Simulation summary

rev-vdW-DF2 gives Ca2MgSi2O7 (P-421m) a calculated Eg (direct) of 4.97 eV.
r²SCAN+SOC gives p-type transport in Pb2(HF2)(PF6)F2 (P-1, no. 2) a peak thermoelectric power factor per relaxation time at 300 K of 7.5 ×10¹⁰ W/(m K² s), a peak thermoelectric power factor per relaxation time at 600 K of 13 ×10¹⁰ W/(m K² s) and a peak thermoelectric power factor per relaxation time at 900 K of 15 ×10¹⁰ W/(m K² s).
HSE12s predicts that chalcopyrite CdGeAs2 (I-42d, no. 122) has a calculated Eg of 0.56 eV. When it is measured, the band gap is 0.57 eV.
r2SCAN predicts that DyCu4In (F-43m, no. 216) (remark: only rough, in a semimetal) has a plasma frequency anisotropy ωp,mid/ωp,max along the principal axes of 1.
Boltzmann equation in PET-OMat, on a structure that the potential relaxed and DFT didn't gives HoTaO3 (Ima2, no. 46) (temperature: 300) a MLIP-BTE fraction of phonon thermal conductivity arising from intermode tunneling at 300 K of 2.11 %, a proportion of heat-carrying phonon scattering due to 4-phonon interactions at 300 K (Peierls-Boltzmann equation, machine-learning force field) of 4.5 %, a thermal-conductivity-weighted median phonon mean free path at 300 K from the BTE with a machine-learning interatomic potential of 39.4 nm, a κ_lat (a axis, 300 K, MLIP-BTE) of 23.28 W/mK, a BTE-calculated LTC along the b axis at 300 K using a machine-learning force field (MLFF) of 5.27 W/mK and a lattice thermal conductivity along [001] at 300 K obtained by solving the BTE with MLIP force constants of 19.80 W/mK.
TASK gives LiAlSiGeO6 (P2, no. 3) a CBM effective mass of 0.61 m_0.
r²SCAN+U+rVV10 gives Rb2WBr4F2 (C2/m, no. 12) an E_hull of 22 meV atom⁻¹ and a mass per unit volume of 4.82 g/cm^3.
r2SCAN gives ScHfRuRh (F-43m, no. 216) an ε1 at 633 nm of -1.4 and an imaginary dielectric function ε2(633 nm) of 13.
r2SCAN gives Hf2FePd (P4/mmm) a density of states at the Fermi energy including spin-orbit interaction of 0.56 per eV per atom.
r2SCAN predicts that MoPt9Al2 (P4/mmm) has a largest on-site spin moment (sphere-integrated) of 0.77 Bohr magnetons.
HSE06 predicts that interstitial Cu in alpha-Al2O3 (R-3c) has a metastable (+1/0) thermodynamic transition level above the valence band edge of 7.71 eV and a metastable (+1/0) thermodynamic transition level below the conduction band edge of 0.40 eV.
r2SCAN predicts that YbMgAu (Pnma, no. 62) has an absorptive part of the interband relative permittivity at 3 eV of 5.8 and an absorptive part of the interband relative permittivity at 5 eV of 2.9.